We ran DFT (r2SCAN) on InThLi$_{2}$ (No. 225) and found that its atomic volume is 21 Å³/atom.
When LaAlGe (I41md) is calculated with revPBE (remark: doubtful), the DOS near E$_{F}$ (about ±0.2 eV) is 0.245 states/eV per atom.
We ran r2SCAN+D4 on ScOBr (Cmcm) and found that its atomic volume is 21 Å³/atom. When ScOBr (Pmmn) is measured, the volume is 20.36 Å³/atom (293 K, diffraction).
When HfO2 (P42/nmc) is calculated with DFT (PBEsol), the average ε$_{∞}$ is 5.133, the n$_{∞}$ (orientational average) is 2.266 and the birefringence (n$_{e}$ − n$_{o}$) is -0.105. When HfO2 (phase not stated) is measured, the electronic permittivity is 4 (refractive index squared) and the refractive index is 1.95 (infrared).
We ran HSEsol on NaKCsSb (No. 216) and found that its calculated E$_{gap}$ is 1.5 eV.
We ran r2SCAN+rVV10 on 3R-TaSe2 (R3m) and found that its sliding barrier ΔE$_{slide}$ is 1.54 meV/Å².
When Sn$_{3}$Cu$_{2}$PbS$_{8}$ (No. 166) is calculated with DFT (r2SCAN), the density ρ is 4.56 g/cc and the atomisation energy per atom is 3.64 eV/atom.
We ran r2SCAN+U on CaNi2O5 (P-1) and found that its formation enthalpy is -1.4 eV/atom.
We ran DFT (r2SCAN) on HgZn2S3 (P61) and found that its electronic dielectric constant is 6.26.
When Ir2MnAl (I4/mmm) is calculated with r2SCAN with spin-orbit coupling in second variation, the orbital magnetic moment of the most magnetic atom (r2SCAN) is 0.065 μ_B.
We ran r2SCAN+rVV10 on Ba2P2PoS5 (P-1) and found that its calculated E$_{gap}$ is 1.9 eV.
We ran hybrid DFT (HSE06) on c-BN (pressure: 8 GPa) and found that its calculated E$_{gap}$ is 6.0 eV. Experimentally, BN (cubic, F-43m) at ambient pressure has a band gap of 6.4 eV.
We ran r2SCAN+rVV10 with independent particles and G0W0's gap, where absorption reaches 1 per μm on NaNbTe2 (P-6m2) (remark: by direct transitions alone, 0.48 eV above the indirect gap) and found that its absorption onset (α = 1 μm⁻¹) is 1.13 eV.
We ran DFT (r2SCAN) on SrCu3Te3 (R3m) and found that its formation enthalpy is -0.6 eV/atom.
When ordered Zr$_{0.5}$Ti$_{0.5}$O$_{2}$ (No. 13) is calculated with DFT (PBEsol), the minimum nearest-neighbour distance is 1.917 angstrom.
We ran DFT (PBEsol) on Al2O3 (Pna21) and found that its electronic dielectric constant is 3.26, its lowest optical phonon frequency at Γ is 133 cm⁻¹, its highest phonon frequency at Γ with the non-analytical term correction is 923 cm⁻¹ and its 1/ε$_{∞}$ − 1/ε_0 is 0.223. Experimentally, Al2O3 (phase not stated) has an electronic permittivity of 3.1 (square of refractive index).
When a freestanding sheet of Sn$_{3}$PbO$_{4}$ (No. 25) (2-layer stack) is calculated with DFT-LDA, the cleavage energy E$_{cl}$ is 0.5 J/m^2.
We ran r2SCAN+D3(BJ) on Ba3Al3Si2GeH3 (R3) and found that its reciprocal of the direction-averaged inverse hole effective mass is 1.500 m0.
When cubic BAs (pressure: 2.5 GPa) is calculated with revPBE, the effective mass of electrons is 0.29 m0.
We ran DFT (r2SCAN) on PdSrSi (No. 198) and found that its atomic volume is 23 Å³/atom.
When PdLi$_{2}$Si$_{2}$ (No. 141) is calculated with r2SCAN with the coupling to phonons, the electronic specific heat coefficient γ calculated with r2SCAN is 5.08 mJ/(mol K²).
We ran DFT (r2SCAN) on GdScCl6 (R-3) and found that its shear modulus is 16.3 GPa and its elastic modulus is 39 GPa.
When VNiF$_{4}$ (No. 65) (start: HSE06) is calculated with DFT (HSE06), the bandgap of the HSE06 calculation used as input to G0W0 is 2.49 eV.
When KSrPd3Au (R3m) is calculated with DFT (r2SCAN), the phonon-limited resistivity at 300 K along the most conductive direction (r2SCAN) is 22.38 μΩ·cm, the resistivity anisotropy ρ$_{max}$/ρ$_{min}$ (r2SCAN) is 1.38, the phonon contribution to the resistivity at 77 K (Ziman formula, r2SCAN meta-GGA) is 5.61 μΩ·cm, the phonon-limited (1/ρ)(dρ/dT) at T = 300 K from r2SCAN is 0.345 % per K, the electron transport lifetime τ$_{tr}$ at 300 K (Drude model, r2SCAN) is 24.8 fs and the intraband plasma energy at the r2SCAN level is 2.69 eV.
When chalcopyrite GaCuS$_{2}$ (No. 122) is calculated with r2SCANh, the calculated minimum direct band gap is 2.03 eV and the density ρ is 4.41 g/cc. When GaCuS2 (I-42d) is measured, the band gap is 2.4 eV (chalcopyrite, direct) and the density is 4.4 g/cm³ (gallite, calculated from lattice constants, X-ray cell).
When Ni$_{2}$LaSrAs$_{2}$ (No. 194) is calculated with DFT (r2SCAN), the magnetization M is 0.0 μ_B/atom.
We ran rev-vdW-DF2 on MoTaIn$_{4}$S$_{4}$ (No. 187) and found that its atomic volume is 22 Å³/atom.
We ran DFT (r2SCAN) on ZrTiSn (P63/mmc) and found that its magnetization M is 0.0 μ_B/atom.
When GdUN2 (R-3m) is calculated with DFT (r2SCAN), the density ρ is 11.66 g/cc, the E$_{compound}$ − E$_{competing}$ phases is 11 meV/atom, the atomisation energy per atom is 6.43 eV/atom and the N(E$_{F}$) is 0.40 per eV per atom.
When GaP, doped with 10^16.75 cm⁻³ Zn, grown at 850 °C with anion share 0.3 and 10^−1 bar of hydrogen, annealed at 550 °C is calculated with VASP (PBEsol with hybrid band edges), the log10 of the p-type carrier density in 1/cm³ is 16.73, the E$_{A}$ − E$_{V}$ is 0.0451 eV, the log10 dopant solubility [cm^-3] is 19.24 and the supersaturation (μ − μ$_{sat}$) is -1.01 eV.
When ordered Ge$_{0.4}$Si$_{0.6}$ (No. 160) is calculated with PET-OMat-S (machine-learned potential), the atomic volume is 22 Å³/atom.
We ran DFT (r2SCAN) on Pt$_{4}$GdRb (No. 216) and found that its density ρ is 14.49 g/cc, its atomisation energy per atom is 5.20 eV/atom and its N(E$_{F}$) is 0.67 per eV per atom.